Simulation summary

Crystal & Symmetry & System & Functional & Remark & ω$_{max}$(Γ) [1/cm] & expt. \\
\hline
cubic RuPtGaAl & F$\bar{4}$3m, No. 216 & - & DFT-PBEsol & without LO-TO splitting & 297 & - \\
ZnN2F2 & C2/m & - & DFT (LDA) & without LO-TO splitting & 2471 & - \\
PbCdSn2Te4 & P2/m & -2.4% uniaxial strain along [001], other dimensions held & BEEF-vdW & without LO-TO splitting & 113 & - \\
rhombohedral AgIrS$_{2}$ & R$\bar{3}$m, No. 166 & - & PET-OMat-S (machine-learned potential) & without LO-TO splitting & 398 & - \\
scheelite calcium tungstate & - & -2% uniaxial deformation along [001] & DFT-PBEsol & without LO-TO splitting & 906 & unstrained CaWO4 (scheelite, I41/a): highest zone-centre phonon 912 cm⁻¹ (quoted from earlier observation) \\
tetragonal ZnIn$_{2}$SnP$_{4}$ & I$\bar{4}$, No. 82 & - & DFT-r2SCAN & without LO-TO splitting & 351 & - \\
trigonal AlGeP & P3m1, No. 156 & - & DFT-HSE06 & without LO-TO splitting & 445 & - \\
triclinic AgSnF$_{6}$ & P$\bar{1}$, No. 2 & - & PBEsol+U & without LO-TO splitting & 582 & - \\
Rb2CdO2 & Ibam & on the lattice of Rb2ZnO2 & DFT-r2SCAN & without LO-TO splitting & 494 & - \\
monoclinic sodium pyrosilicate (Na$_{6}$Si$_{2}$O$_{7}$) & C2/m, No. 12 & - & MACE-MPA-0 (machine-learned potential) & without LO-TO splitting & 1030 & - \\
orthorhombic BeCd$_{3}$S$_{2}$Te$_{2}$ & Fmm2, No. 42 & - & DFT-r2SCAN & without LO-TO splitting & 477 & - \\
Sc4TiO8 & C2/m & - & MACE-MPA-0 (machine-learned potential) & without LO-TO splitting & 678 & - \\
Hg2Ge2P3Sb & C2 & - & PET-OMat-S+D3(BJ) (machine-learned potential) & without LO-TO splitting & 365 & - \\
orthorhombic SnSi$_{2}$O$_{6}$ & Ima2, No. 46 & - & DFT-r2SCAN & without LO-TO splitting & 1171 & - \\
cubic Cu$_{2}$P & Fm$\bar{3}$m, No. 225 & - & DFT (LDA) & without LO-TO splitting & 304 & - \\
Nb3V3RhGa & R3 & - & PET-OMat-S (machine-learned potential) & without LO-TO splitting & 294 & - \\